When RbFeS2 [C2/c] is calculated with r²SCAN, the mean field temperature is 2000 K, the Curie Weiss temperature is -2300 K, the magnon bandwidth is 235 meV, the fastest magnon speed is 98 km/s and the slowest magnon speed is 9.4 km/s. Experiment gives it a highest magnon energy of 203 meV (roughly, at 4 K, by inelastic neutron scattering, on a powder).